DFT results

Crystal  Space group  experimental value  Functional  Isotropic shear modulus [GPa]  Effective isotropic Young modulus Y [GPa]  Aggregate Poisson's ratio  C$_{11}$ [GPa]  C$_{12}$ [GPa]  C$_{13}$ [GPa]
B2 TiNi  Pm-3m  Young's modulus 83 GPa (austenite, approximate), Poisson's ratio 0.33 (austenite, typical value for wire), C11 180 GPa (B2), C12 150 GPa (B2); TiNi (phase not stated): shear modulus 27 GPa (parent (austenite) phase)  PBE+D3  31.0  87.9  0.416  191  166  166
Be  P6$_3$/mmc  shear modulus 143 GPa (hcp), Young's modulus 290 GPa (hcp, 298 K), Poisson's ratio 0.08 (I-70-A optical grade), C11 292.3 GPa (hcp, single crystal), C12 26.7 GPa (hcp, single crystal, 298 K), C13 14 GPa (single crystal, 298 K, adiabatic)  r2SCAN+rVV10  168  348  0.0367  331  27.5  2.7
rhombohedral Sb$_2$Te$_3$  -  shear modulus 18 GPa (polycrystal, 300 K, resonant ultrasound), Young's modulus 45 GPa (polycrystal, 300 K, resonant ultrasound)  PBE0  10.3  25.5  0.236  67.1  17.3  6.4
NaVSi2O6  C2/c  -  SCAN  75.9  190  0.251  230  95.2  56.6
NaCl-type BaSe  -  -  vdW-DF-cx  22.7  57.3  0.262  95.9  12.2  12.2
AlB2-type ScB2  P6/mmm  Young's modulus 480 GPa (experiment quoted from Levchenko et al.)  RPBE  188  419  0.117  479  46.0  61.0
CaMgSiO$_4$ olivine  -  shear modulus 55.2 GPa (monticellite (olivine), single crystal, 298 K, isotropic average)  BLYP  53.2  135  0.265  140  66.5  50.5
MgCu2-type GdAl$_2$  -  C11 161 GPa, C12 34.92 GPa (4 K, measured elastic constants)  vdW-DF2  51.1  122  0.199  143  30.3  30.3
kieserite-type FeSO$_4$·H$_2$O  -  -  vdW-DF2  23.2  60.1  0.292  107  53.4  29.4
V  Im-3m  shear modulus 48.1 GPa (bcc, polycrystal), Young's modulus 131 GPa (bcc, 298 K), Poisson's ratio 0.35 (bcc, 298 K), C11 232.4 GPa (bcc), C12 120 GPa (single crystal, 298 K)  rVV10  38.7  108  0.402  265  144  144
cubic Laves phase ZrMo$_2$  -  shear modulus 66.1 GPa (C15 Laves, polycrystal, sample with 5% Mo, corrected for porosity, ultrasonic pulse-echo)  optB88-vdW  53.8  148  0.372  253  163  163
Be$_3$Al$_2$Si$_6$O$_{18}$  P6/mcc  shear modulus 79.2 GPa (beryl, 298 K, isotropic average), Poisson's ratio 0.306 (beryl, single crystal, 298 K, sample of density 2.724 g/cm3, Hill average from single-crystal elastic constants, ultrasonic pulse), C11 297.1 GPa (beryl), C12 128.9 GPa (hexagonal, single crystal, 298 K), C13 118.5 GPa (hexagonal, single crystal, 298 K)  GGA-PBEsol  72.3  191  0.319  291  127  119
B1 PbSe  -  shear modulus 25.3 GPa (300 K, from measured sound speeds, ultrasonic pulse-echo), Young's modulus 65.2 GPa (rock salt, ultrasonic sound velocity), Poisson's ratio 0.29 (rock salt, ultrasonic sound velocity), C11 124 GPa (cubic), C12 19 GPa (300 K)  HSEsol  32.3  81.3  0.259  143  12.7  12.7
ZnSO$_4$·7H$_2$O  P2$_1$2$_1$2$_1$  -  revPBE  9.11  23.0  0.263  30.7  13.6  10.0
ZrSiO$_4$  I4$_1$/amd  shear modulus 109 GPa (zircon, single crystal, 298 K, isotropic average, nonmetamict), Young's modulus 195 GPa (zircon, 298 K), Poisson's ratio 0.25 (zircon, 298 K), C11 423 GPa (zircon), C12 69.2 GPa (zircon), C13 154.2 GPa (zircon, single crystal, 298 K)  optB88-vdW  101  262  0.297  398  63.6  145
delta-AlO(OH)  Pmn2$_1$  shear modulus 145.2 GPa (single crystal, Brillouin scattering)  SCAN  153  358  0.172  447  77.4  106
scheelite CaWO$_4$  -  shear modulus 37.23 GPa (tetragonal, 293 K, Hill average of measured adiabatic single-crystal elastic constants), Young's modulus 96 GPa, Poisson's ratio 0.29, C11 143 GPa (single crystal, 293 K), C12 61 GPa (scheelite, single crystal, 298 K), C13 50.4 GPa (single crystal, 293 K)  rVV10  37.4  97.7  0.307  149  65.5  50.5
C16 Zr2Ni  I4/mcm  C11 154.77 GPa (single crystal, 293 K), C12 134 GPa (CuAl2 (C16) type), C13 85.7 GPa (single crystal, 293 K); Zr2Ni (I4/mcm): Young's modulus 76.82 GPa (polycrystal, film, nanoindentation)  BEEF-vdW  19.4  55.1  0.422  158  123  87.8
InSb  -  shear modulus 22.1 GPa (isotropic average of measured elastic constants), Young's modulus 61.9 GPa (zincblende, isotropic polycrystal average), Poisson's ratio 0.298 (isotropic average of measured elastic constants), C11 67.2 GPa (zincblende, 298 K), C12 36.7 GPa (single crystal, 298 K, adiabatic)  MS2  20.7  53.3  0.286  59.9  32.4  32.4
hcp Hf  P6$_3$/mmc  shear modulus 56 GPa (hcp, polycrystal, 298 K), Young's modulus 138 GPa (hexagonal, 298 K), Poisson's ratio 0.289 (hcp), C11 189.1 GPa (hcp, single crystal, 73 K, contains 4.1 mass% Zr), C12 77 GPa, C13 66.1 GPa (α, hcp, single crystal, 298 K, adiabatic)  B3LYP  66.9  167  0.245  197  64.3  64.6
Ti$_3$SiC$_2$  P6$_3$/mmc  shear modulus 133 GPa (approximate), Young's modulus 340 GPa (298 K), Poisson's ratio 0.2  BLYP  122  294  0.204  330  83.6  87.1